First-principles data

According to r2SCAN+SOC, holes in Ag4P2S7 (space group C2/c) has a highest power factor over relaxation time (300 K) of 7.6 ×10¹⁰ W/(m K² s) and a highest power factor over relaxation time (600 K) of 13 ×10¹⁰ W/(m K² s).
At the r2SCAN+rVV10 level, Hg<sub>2</sub>Cr<sub>2</sub>TaSe<sub>6</sub> (mercury chromium tantalum selenide) (space group C2/m) shows a magnetic moment of 0.49 μB/atom.
Experimentally, SrHfO3 (Pnma) has a band gap of 6.1 eV (film, spectroscopic ellipsometry). At the DFT-HSE06 level, SrHfO3 (space group Pnma) shows a calculated band gap with spin-orbit coupling of 5.74 eV.
According to r2SCAN+rVV10, CsAmSe<sub>2</sub> (cesium americium selenide) (space group P6<sub>3</sub>/mmc) has a magnetic moment of 1.50 μB/atom.
According to DFT-r2SCAN, Pd<sub>6</sub>Pt<sub>2</sub>Ge (palladium platinum germanide) (space group P-1) has a mean interband ε2 from 800 to 2500 nm of 64.
At the DFT-PBEsol level, RhNiSi4 (space group R-3m) shows a lowest optical phonon at the zone centre (negative if imaginary) of 83.39 cm⁻¹, a resistivity from phonons at 300 K (in the basal plane) of 13.02 μΩ cm, a resistivity from phonons at 300 K (along c) of 15.55 μΩ cm, an electron-phonon coupling constant λ of 0.313 and an electrons' mean free path at 300 K of 13.38 nm.
According to r2SCAN+U, CuV<sub>2</sub>(P<sub>2</sub>O<sub>7</sub>)<sub>2</sub> (space group P2<sub>1</sub>/c) has a mean Bader charge (Cu) of 1.25 e, a mean Bader charge (V) of 2.10 e, a mean Bader charge (P) of 3.90 e and a mean Bader charge (O) of -1.50 e.
According to DFT-r2SCAN, V<sub>3</sub>Sb<sub>2</sub> (vanadium antimonide) (space group C2/m) has an elastic constant (C46) of -0.2 GPa.
According to DFT-r2SCAN, BaBiO2I (space group Cmcm) (at 600 K) has a frequency below which heat is carried in 100 nm grains (50%) of 45 cm-1 and a frequency below which heat is carried in 100 nm grains (90%) of 325 cm-1.
According to r2SCAN shifted to the HSE06 gap, LiTaTeO<sub>6</sub> (space group R3) has a refractive index at long wavelengths of 2.01, an electronic permittivity of 4.05, a refractive index at 589 nm of 2.06, a birefringence at long wavelengths of 0.013, a birefringence at 589 nm of 0.017 and a Abbe number of 31.
According to r2SCAN+rVV10, against HSE06's band edges, a Zn-for-Al substitution (ZnAl) in CsAlTe<sub>2</sub> (cesium aluminum telluride) (space group C2/c) has a defect's acceptor level, above the valence-band top of 0.77 eV and a defect's deepest level, from the nearer band edge of 0.77 eV.
According to DFT-r2SCAN, Ca3SeF3 (space group R-3) has a gap slope with pressure of 23.7 meV/GPa, a calculated gap slope with log volume of -1.36 eV, a calculated least direct gap slope with log volume of -1.37 eV and a hydrostatic bulk modulus of 57.5 GPa.
According to r2SCAN+U, Lu<sub>2</sub>CuO<sub>4</sub> (lutetium copper oxide) (space group I4/mmm) has an electrons per atom (filled shells, Lu 5d) of 1.2, a band centre from the valence band top (filled shells, Lu 5d) of -3.14 eV, an electrons per atom (filled shells, Lu 4f) of 14, a band centre from the valence band top (filled shells, Lu 4f) of -2.30 eV, an electrons per atom (filled shells, Cu 3d) of 9.2 and a band centre from the valence band top (filled shells, Cu 3d) of -3.99 eV.
At the r2SCAN+U level, AgCuF5 (space group P-1) shows a mean Bader charge (Ag) of 1.52 e, a mean Bader charge (Cu) of 1.56 e and a mean Bader charge (F) of -0.62 e.
At the DFT-r2SCAN level, CaC2-type GdC<sub>2</sub> shows a field gradient Vzz (Gd) of -24.0 ×10²¹ V/m², a field gradient's asymmetry (Gd) of 0.00, a quadrupole coupling size (Gd) of 738 MHz, a highest NQR line (Gd) of 369 MHz, a field gradient Vzz (C) of -6.00 ×10²¹ V/m² and a field gradient's asymmetry (C) of 0.00.
According to DFT-r2SCAN, Zn<sub>2</sub>(BO<sub>3</sub>)(OH) (space group P2<sub>1</sub>) (evaluated at temperature T = 300 K) has a cubic forces at classical thermal displacements percent of harmonic of 17.